Simulation summary

crystal & symmetry & case & method & remark & result & observed \\
\hline
MgCdS2 & Cm & at 300 K & r2SCAN & - & cutoff frequency for 50% of the phonon heat transport in 100 nm grains 53 cm⁻¹; cutoff frequency for 90% of the phonon heat transport in 100 nm grains 149 cm⁻¹ & - \\
MgYIr4 & F-43m & Pt substituting for Ir, 6.25% Pt & r2SCAN & - & a-axis lattice constant 7.442 Å; avg. dopant–NN distance (6 neighbors) 2.667 Å; relative variation of the volume per atom 0.258 % & - \\
NiIn2TiO6 & R3 & - & r2SCAN+U & - & VB1–VB2 splitting in the spin channel of the VBM 0.00 eV & - \\
Sn7 Y3 & Cmmm & - & MVS & - & density of states within about 0.2 eV of the Fermi energy 0.349 states/eV per atom & - \\
hexagonal cadmium telluride & - & - & r2SCAN & - & calculated minimum direct band gap 1.194 eV & CdTe (P63mc): band gap = 1.47 eV (film, UV-Vis absorption) \\
BaMg2S3 & Immm & - & PET-OMAD-S (machine-learned potential) & - & VRH shear modulus G 31.09 GPa; E$_{Hill}$ 78.73 GPa; ν$_{H}$ 0.266; aggregate compressional wave velocity V$_{P}$ 5.314 km/s; v$_{t}$ (polycrystal) 3.000 km/s; Debye temperature (elastic) 351.4 K & - \\
P4 Ru1 Si4 & P1 & point defect $\mathrm{S_{P}}$, at (0.16, 0.02, 0.32) on Wyckoff site 1a, growth optimized to form this defect & r2SCAN with HSE06 band edges & further charges may be stable & E$_{form}$ (E$_{F}$ at midgap) 0.77 eV & - \\
Gd1 Ni1 Sn1 & Pnma & - & r2SCAN & - & ΔE$_{f}$ -0.7 eV atom⁻¹ & - \\
Ba3 Mo2 O9 Ti1 & C2 & - & r2SCAN+U & - & conduction-band effective mass along the [101] axis 2.1 m0; electron effective mass m$_{e}$* at 19° to [10$\bar{1}$] 7.8 m0; electron effective mass along the b axis 12 m0 & - \\
La2 Mg4 Pd1 Ru1 & Amm2 & - & r2SCAN & - & number of 4d electrons per palladium atom in filled states 9.5; occupied Pd 4d band centre relative to E$_{F}$ -3.37 eV & - \\
Cu3 In1 & I4/mmm & - & PBEsol & - & density of states within about 0.2 eV of the Fermi energy 0.285 states/eV per atom; ⟨v$_{F}$⟩ 12.10 10⁵ m/s & - \\
Cu1 Rb2 Se4 Ta1 & Fddd & - & r2SCAN+rVV10 & - & m$_{h}$* along a 0.92 m0; effective mass of holes in the b direction 3.6 m0; c-axis hole mass m$_{h}$,c 36 m0 & - \\
amorphous Si$_{31.6}$B$_{2}$O$_{66.3}$ & - & - & r2SCAN+rVV10 & a learned potential made the glass & density 2.21 g/cm3 & - \\
Cr4 In1 Ni1 Se8 & F$\bar{4}$3m & for T = 300 K & r2SCAN & - & frequency at 50% cumulative lattice thermal conductivity 44 cm⁻¹; frequency at 90% cumulative lattice thermal conductivity 110 cm⁻¹ & - \\
Ti3Cu4In & P4/mmm & - & r2SCAN & - & Re ε$_{r}$ at 633 nm wavelength -0.99; imaginary dielectric function ε$_{2}$(633 nm) 16 & - \\
NbIrPd & Cmcm & - & r2SCAN & - & colour parameter L* 80; CIE a* 1; CIE b* -4; C* (CIELAB color) 4 & - \\
half-Heusler titanium cobalt antimonide & F$\bar{4}$3m & - & revPBE+D3 & - & polycrystalline shear modulus G 87.7 GPa; effective isotropic Young modulus Y 223 GPa; polycrystalline Poisson's ratio ν 0.271; elastic modulus C$_{11}$ 299 GPa; elastic modulus C$_{12}$ 93.3 GPa; elastic modulus C$_{13}$ 93.3 GPa & Young's modulus = 196 GPa (sound velocities) \\
ordered Si$_{0.5}$Sn$_{0.25}$Ge$_{0.25}$ & Cc & -2% [001] uniaxial strain & SevenNet-0 (machine-learned potential) & - & frequency of the lowest Γ-point optical mode (negative values denote imaginary frequencies) 75.02 cm⁻¹ & - \\
Cr2 Na2 Se6 Sn1 & C2/m & - & r2SCAN & - & average Bader charge of Na 0.86 e; average Bader charge of Cr 1.29 e; average Bader charge of Sn 1.40 e; average Bader charge of Se -0.95 e & - \\
O10 P2 Sr1 V2 & Fdd2 & - & r2SCAN+U & - & site-projected magnetic moment of V 0.75 μB & ordered moment = 0.9 μB (powder, for V, 1.8 K, saturation magnetization per V) \\
Au(100)/KNbO$_{3}$(100) & - & - & r2SCAN+rVV10 with HSE06 band edges & this method failed a lab check: a barrier's change between two metals on one substrate & n-type Schottky barrier height 2.04 eV; p-type Schottky barrier height 1.25 eV & - \\
AgCuMnCl6 & C2/c & - & r2SCAN+U & - & number of 4d electrons per silver atom in filled states 9.8; occupied Ag 4d band centre relative to E$_{F}$ -2.47 eV; number of 3d electrons per copper atom in filled states 9.3; occupied Cu 3d band centre relative to E$_{F}$ -4.06 eV; number of 3d electrons per manganese atom in filled states 5.1; occupied Mn 3d band centre relative to E$_{F}$ -4.06 eV & - \\
Ge2 Mg1 Ni1 O6 & C2/c & - & r2SCAN+U & - & NN Ge–O separation 1.71 Å; NN Mg–O separation 2.02 Å; NN Ni–O separation 2.04 Å & - \\
B4 Nb1 V2 & Immm & - & r2SCAN & - & average Bader charge of Nb 1.45 e; average Bader charge of V 1.11 e; average Bader charge of B -0.92 e & - \\